Task: estimate the DFT (PBEsol) result for B2NP in P-4m2, no. 115.
Answer: Voigt–Reuss–Hill shear modulus 214.6 GPa, VRH-averaged elastic modulus E 491.8 GPa, elastic stiffness constant C11 515.3 GPa, elastic stiffness constant C12 39.94 GPa and elastic stiffness constant C13 118.2 GPa

Task: estimate the r2SCAN+rVV10 result for sodium magnesium phosphate (NaMgPO4) in I-4, no. 82.
Answer: ε(0) 4.9

Task: estimate the PET-OMAD-S+D3(BJ) (machine-learned potential) result for In6AlP2As5 in Cm, no. 8.
Answer: E_form -0.16 eV per atom

Task: estimate the DFT (PBE) result for ZrGa4 in P4/mmm, no. 123 (without spin polarization).
Answer: G 33 GPa and Young's modulus (Y) 88 GPa

Q: What does r2SCAN meta-GGA give for MnTaAsO2 in Cmcm?
A: The net magnetic moment μ is 0.00 Bohr magnetons per atom.

Experimentally, CaSnO3 (R-3) has a band gap of 4.4 eV (powder, optical absorption).
Q: What does DD-r2SCANH with spin-orbit coupling give for ilmenite-type calcium stannate?
A: The calculated band gap is 6.17 eV.

Q: What does DFT (PBE) give for ordered In0.2Ga0.8P in I-4, no. 82?
A: The m_h* (harmonic average over directions) is 0.205 m0.

Q: What does r2SCAN meta-GGA give for Mg2VO3 in Imm2, no. 44?
A: The max. atomic moment is 2.14 Bohr magnetons, the spontaneous magnetization is 0.20 T and the magnetic energy difference ΔE = E_other − E_FM (lowest-energy other order) is -238 meV per magnetic atom.

Q: What does r2SCAN meta-GGA give for anti-Ruddlesden–Popper Ca4As2O (without spin polarization)?
A: The cell volume per atom is 22.6 Å³ per atom.

Q: What does DFT (PBE) give for SmPt2Si2 in I4/mmm, no. 139?
A: The cell volume per atom is 18.2 Å³ per atom.

Q: What does WC give for Nb2Ni2GeSi3 in Pm, no. 6?
A: The density of states within about 0.2 eV of the Fermi energy is 0.458 states/eV per atom.

Q: What does r2SCAN meta-GGA give for LiV2Cl6 in Pnn2, no. 34?
A: The volumetric mass density is 2.85 g/cc, the cohesive energy per atom is 3.85 eV per atom and the total density of states (TDOS) at E_F is 0.23 per eV per atom.